Computed values

orthorhombic CO<sub>2</sub> [Pbcn, No. 60], pressurized to 1 GPa by vdW-DF2 => atomic volume 14 Å³ per atom [lab value: CO2 (Pa-3) at ambient pressure: volume 14.82 Å³/atom (150 K, diffraction)]
hexagonal NbSnSe<sub>2</sub> [P-6m2, No. 187] by GGA-PBEsol => atomic volume 23 Å³ per atom
MgMnNi₄Au₂N₂ [I4/mmm, #139] by MACE-MPA-0 (machine-learned potential) (remark: not the ground state) => atomic volume 12 Å³ per atom
orthorhombic Ba<sub>2</sub>Cu<sub>3</sub>Au [Fmmm, No. 69] by r²SCAN => atomic volume 26 Å³ per atom
K3Ce2ScSe6 [C2/m] by r²SCAN+rVV10 => atomic volume 29 Å³ per atom
orthorhombic Zr<sub>2</sub>O [Pnnm, No. 58] by r²SCAN => atomic volume 16 Å³ per atom
trigonal ScCuSe<sub>2</sub> [P-3m1, No. 164] by r²SCAN => atomic volume 19 Å³ per atom
Ti4TaCo3 [P4/mmm], +1.6% uniaxial strain along [110] by r²SCAN+rVV10 => atomic volume 14 Å³ per atom
orthorhombic Sr<sub>2</sub>Pt [Pnnm, No. 58] by r²SCAN => atomic volume 38 Å³ per atom
hexagonal Ti<sub>6</sub>InBi [P-6m2, No. 187] by r²SCAN+SOC => atomic volume 18 Å³ per atom
trigonal CaZn<sub>2</sub>N<sub>2</sub> [P-3m1, No. 164] by LDA => atomic volume 12 Å³ per atom
rhombohedral BaLa<sub>2</sub>Co [R3m, No. 160] by HSE => atomic volume 38 Å³ per atom
cubic CoAlSi [F-43m, No. 216] by MACE-MPA-0 (machine-learned potential) => atomic volume 14 Å³ per atom
orthorhombic Ta<sub>2</sub>CrSi<sub>6</sub> [C222, No. 21] by r²SCAN => atomic volume 14 Å³ per atom
trigonal Sc<sub>2</sub>Mg<sub>6</sub>N [P-31m, No. 162] by r²SCAN => atomic volume 20 Å³ per atom
Sn5STe4 [R-3m] by GGA-PBEsol => atomic volume 29 Å³ per atom
Sr2Zn3O5 [Amm2] by HSEsol => atomic volume 14 Å³ per atom
tetragonal VCo<sub>2</sub>Zn [P4/mmm, No. 123] by HSE => atomic volume 11 Å³ per atom
tetragonal Ba<sub>8</sub>Bi<sub>4</sub>O<sub>3</sub> [I4/mmm, No. 139] by r²SCAN+rVV10 => atomic volume 35 Å³ per atom
rhombohedral Ti<sub>2</sub>GaC [R3m, No. 160], +2% strain applied along the [1-100] axis by HSE => atomic volume 14 Å³ per atom
cubic PtZn<sub>4</sub> [Im-3m, No. 229] by r²SCAN => atomic volume 19 Å³ per atom
monoclinic TiPt<sub>6</sub>Cu<sub>3</sub> [P2<sub>1</sub>/m, No. 11] by r²SCAN => atomic volume 14 Å³ per atom
orthorhombic Mg<sub>3</sub>Zn<sub>2</sub>Se<sub>2</sub>Te<sub>3</sub> [Imm2, No. 44] by HSE => atomic volume 29 Å³ per atom
tetragonal Y<sub>2</sub>HfC<sub>3</sub> [I4/mmm, No. 139] by r²SCAN => atomic volume 15 Å³ per atom